Simulation summary

We ran r2SCAN+rVV10 on NaCdCl₃ (space group R3̄, #148) and found that its density is 3.32 g/cm³, its energy above competing phases is 6 meV/atom and its cohesive energy is 2.99 eV/atom.
When Sr₃CuFe₂O₈ (space group P4/mmm, #123) is calculated with r2SCAN meta-GGA, the net magnetic moment is 0.00 μB/atom.
When Cs₂KCa₂F₇ (space group I4/mmm, #139) is calculated with HSE06 hybrid DFT (remark: without LO-TO splitting), the highest zone-center phonon frequency is 441 cm-1.
We ran DFT (PBEsol) on VTaCP (space group P6̄m2, #187) and found that its volume is 15.1 Å³/atom.
When La₂Pt₄Ge₃P (space group P4mm, #99) is calculated with r2SCAN meta-GGA, the density is 11.40 g/cm³, the energy above competing phases is 33 meV/atom, the cohesive energy is 5.62 eV/atom and the states at Fermi level is 0.50 per eV per atom.
We ran rev-vdW-DF2 on BrCl (space group Cmcm, #63) and found that its density is 3.35 g/cm³ and its energy above competing phases is -14 meV/atom.
When an ultrathin sheet of PbCdTe₂ (space group R3m, #160) (3-layer stack) is calculated with DFT-LDA (remark: doubtful), the surface electron affinity is 4.41 eV.
When Li2MgIn3 (space group Pmma) (wavelength: 200, thickness: 10) is calculated with r2SCAN, from the optical spectrum, the plasma energy of the free electrons is 6.48 eV.
When AlAs (+1% (111) biaxial strain) is calculated with DFT (PBEsol), the hole mass (harmonic mean over directions) is 0.226 m_e, the energy relative to the unstrained cell is 2.168 meV/atom and the mean in-plane stress, positive in tension is 1.534 GPa.
When Al is calculated with DFT-LDA, the density of states within about 0.2 eV of the Fermi level is 0.385 states/eV per atom, the mean Fermi velocity is 15.06 10⁵ m/s, the Drude plasma energy (mean over directions) is 12.60 eV and the resistivity times mean free path, ρλ (mean over directions) is 4.922 10⁻¹⁶ Ω m². In experiments on Al (Fm-3m), the plasma energy is 14.8 eV and the product of resistivity and mean free path is 7.6 10⁻¹⁶ Ω m² (single crystal, by Fuchs' model, residual resistivity against thickness).
When wurtzite CdSe (space group P6₃mc, #186) is calculated with GW (G0W0@PBEsol), the calculated band gap is 1.27 eV. When CdSe (P63mc) is measured, the band gap is 1.7 eV (300 K).
When Rb₂SnGeF₆ (space group Pm, #6) is calculated with HSE06 hybrid DFT, the calculated least direct gap is 4.79 eV.
We ran r2SCAN+U on Ag₂TiF₇ (space group P2₁, #4) and found that its net magnetic moment is 0.00 μB/atom.
We ran r2SCAN meta-GGA on La2CoFeO6 (space group R-3) and found that its bulk modulus is 182 GPa.
When 2H-YCuO₂ (space group P6₃/mmc, #194) is calculated with DFT (PBEsol), the mean width of the phonons, as a share of their frequency, in PBEsol at 300 K is 2.1 %, the lattice thermal conductivity in its worst direction at 300 K by the Boltzmann equation in PBEsol is 16.00 W/(m K), the ratio of the best direction's lattice thermal conductivity to the worst's at 300 K by the Boltzmann equation in PBEsol is 1.29, the lattice thermal conductivity in its best direction at 300 K by the Boltzmann equation in PBEsol is 20.66 W/(m K), the free path beyond which half of the heat is carried at 300 K by the Boltzmann equation in PBEsol is 145.0 nm and the mean lattice thermal conductivity with one isotope of each element at 300 K by the Boltzmann equation in PBEsol is 17.79 W/(m K).
When RhO(OH) (space group Pmn21) is calculated with r2SCAN meta-GGA, the change of the mean refractive index with pressure is -6.41 10⁻³ per GPa, the largest stress-optic coefficient is 21.11 per TPa, the largest acousto-optic figure of merit for longitudinal sound is 20.61 10⁻¹⁵ s³/kg and the largest Brillouin figure n⁷p²/ρv is 600.9 10⁻⁹ m² s/kg.
When an ultrathin sheet of BiSb₇Te₁₂ (space group R3m, #160) (2-layer stack) is calculated with PET-OMat-S+D3(BJ) (machine-learned potential), the cleavage energy is 0.39 J/m2.
We ran r2SCAN meta-GGA on PaRuSn (space group P-62m) and found that its formation energy is -0.57 eV/atom.
We ran HSE06 hybrid DFT on Ba₂BeF₆ (space group Fm3̄m, #225) and found that its net magnetic moment is 0.00 μB/atom.
When CsFe₂AsSe (space group I4mm, #107) is calculated with r2SCAN meta-GGA, the density is 5.38 g/cm³ and the cohesive energy is 3.65 eV/atom.
When BeZnSeTe (space group P3m1, #156) (-0.5% (0001) biaxial strain) is calculated with DFT (PBEsol), the volume is 22.0 Å³/atom.
When Sn₃ZnO₄ (space group Pmm2, #25) is calculated with PBE+D3(BJ), the volume is 17.4 Å³/atom.
When HfZrN2 (space group P-6m2) is calculated with DFT (PBEsol), the phonon-limited resistivity at 300 K is 14.8 μΩ cm.
We ran r2SCAN meta-GGA on Ce₂FeSb₄ (space group P4̄m2, #115) and found that its density is 7.11 g/cm³, its energy above competing phases is 39 meV/atom, its cohesive energy is 4.04 eV/atom and its states at Fermi level is 0.45 per eV per atom.